Simulation summary

With SevenNet-0 (machine-learned potential), we obtain for Pb2Ge2STe3 (space group R3m) a lowest zone-center optical phonon frequency (negative if imaginary) of -43.36 cm-1. In experiments on TeO2 (P41212), the volume is 14.66 Å³/atom (diffraction). Calculations on paratellurite (tellurium(IV) oxide) with optB86b-vdW yield a V/N of 14.7 Å³/atom.